DFT results

Crystal	Space group	Case	Theory	Remark	Result	observed
hulsite (Fe3O2(BO3))	-	-	r2SCAN+U	-	B/G 2.81; longitudinal sound velocity 7.38 km/s; shear sound velocity 3.62 km/s; average acoustic velocity 4.07 km/s; Debye temp. 562 K; minimum lattice contribution to the thermal conductivity 1.7 W m-1 K-1	-
bilayer with WSi2N4 on top of SnSb2Te4	-	-	r2SCAN+rVV10 with HSE06 band edges	this method failed a lab check: barrier for holes	valence band offset of SnSb2Te4 with respect to WSi2N4 0.749 eV	-
monoclinic calcium titanium silicate (CaTiSiO5)	#15	substitutional La on the Ca site	HSE06 hybrid DFT	further charges may be stable	(+1/0) charge transition level above the VBM 4.13 eV; (+1/0) charge transition level below the CBM 0.56 eV	-
tetragonal BaYNO	#123	-	SCAN	-	formation energy from the elements -2.05 eV per atom	-
β-TiCl3	P63/mcm	-	HSE06 hybrid DFT	-	calculated lowest direct bandgap 2.53 eV	-
tetragonal Cu4Zn3Al	#139	-	r2SCAN meta-GGA	-	mean net atomic charge of Cu from Bader analysis -0.48 e; mean net atomic charge of Zn from Bader analysis 0.15 e; mean net atomic charge of Al from Bader analysis 1.48 e	-
rhombohedral barium cyanamide	-	holes	r2SCAN + SOC	-	S at carrier concentration 1e+18 cm⁻³ and T = 300 K 723 μV/K; S at carrier concentration 1e+19 cm⁻³ and T = 300 K 525 μV/K; S at carrier concentration 1e+20 cm⁻³ and T = 300 K 328 μV/K; S at carrier concentration 1e+21 cm⁻³ and T = 300 K 138 μV/K	-
monoclinic Ba2Ag2S3	#12	-	r2SCAN+rVV10	-	C46 2.4 GPa	-
trigonal NiAgCu2In2	#156	substitutional Pd on the Ag site, substitution level 1/6	r2SCAN meta-GGA	-	density of states within about 0.4 eV of the Fermi energy 0.345 states/eV per atom	-
monoclinic KTl2PuCl6	#14	-	r2SCAN+U	-	formation energy from the elements -1.92 eV per atom	-
aragonite-type lead carbonate	-	-	RPBE	-	cell volume per atom 15.3 Å3/atom	volume 13.50 Å³/atom (diffraction)
rhombohedral MgZn4S3Se2	#160	-	MACE-MPA-0 (machine-learned potential)	-	cell volume per atom 22.2 Å3/atom	-
orthorhombic BaHo2CuO5	#62	-	r2SCAN+U	-	maximum sphere-projected spin moment m_s without 4f moments 0.65 Bohr magnetons; energy difference E_non-AM − E_AM between the most stable non-altermagnetic and altermagnetic orders -2.5 meV per magnetic atom	-
gamma-CuTi-type TiAg	-	under +3.6% shear between [100] and [001]	HISS	-	lowest zone-center optical phonon frequency (negative if imaginary) 85.77 1/cm	-
MgSiO3	Pbca	Li on Mg's site, site 8c at 0.14 0.12 0.51	r2SCAN with HSE06 band edges	further charges may be stable	ZPL of the conduction-band-to-defect transition (initial charge state 0) 4.71 eV; reorganization energy for electron capture by the q = 0 defect 1.50 eV; mean phonon energy ħω for electron capture at q = 0 86 meV; lower bound on the Huang–Rhys factor S for electron capture in charge state 0 17.4; classical electron capture barrier ΔE_b (initial charge 0) 1.73 eV; E_em (radiative e⁻ capture, initial charge 0) 3.21 eV	-
MgCoNi2C	P4/mmm	neutral C vacancy, 30-atom cell	r2SCAN meta-GGA	-	average nearest-neighbor outward relaxation at the defect site -0.060 Å; maximum change in position of a host atom 0.132 Å	-
monoclinic Ag4Cd2SiGeS8	#6	under biaxial strain of -2% in the (001) plane	r2SCAN meta-GGA	doubtful: two programs disagree under PBEsol	directional harmonic mean hole mass ⟨1/m_h*⟩⁻¹ 0.943 mₑ	-
monoclinic Ga6Cr4Se15	#8	-	r2SCAN meta-GGA	-	effective valence band density of states (300 K) 4e+19 per cm³; energy separation to the next valence band of the same spin 0.11 eV; energy offset to the valence-band maximum of the other spin channel 0.27 eV	-
tetragonal Ba2O (101)	#129	outermost layer Ba, subsurface O	r2SCAN+rVV10	-	surface energy per unit area 0.36 J/m2	-
tetragonal CuHg2AlSe4	#121	temperature: 300	Boltzmann equation in r2SCAN	-	r2SCAN BTE lattice thermal conductivity at 300 K, averaged over x, y and z 0.90 W m-1 K-1; lattice thermal conductivity along the least conductive direction at 300 K (BTE, r2SCAN) 0.62 W m-1 K-1; κ_ph anisotropy ratio (max/min, 300 K, r2SCAN-BTE) 1.66; mean phonon Γ/ω (r2SCAN, 300 K) 6.3 %; coherence fraction κ_C/(κ_P + κ_C) at 300 K from r2SCAN BTE calculations 12.41 %	-
Ruddlesden-Popper K3Zn2F7	-	substitutional O on the F site, 8g site at (0, 0.5, 0.09)	r2SCAN with HSE06 band edges	-	ZPL of the conduction-band-to-defect transition (initial charge state 0) 3.55 eV	-
SrLaAlS4	P21/m	electrons	HSE06 + SOC	-	maximum S²σ/τ at 300 K 3.1 ×10¹⁰ W/(m K² s); maximum S²σ/τ at 600 K 9.6 ×10¹⁰ W/(m K² s); maximum S²σ/τ at 900 K 16 ×10¹⁰ W/(m K² s)	-
rhombohedral Pb3Bi2Te2Se4	#166	-	r2SCAN+rVV10	-	cell volume per atom 30.8 Å3/atom	-
Y3CoC4	C2/m	-	DFT (PBEsol)	-	compression modulus 126 GPa	-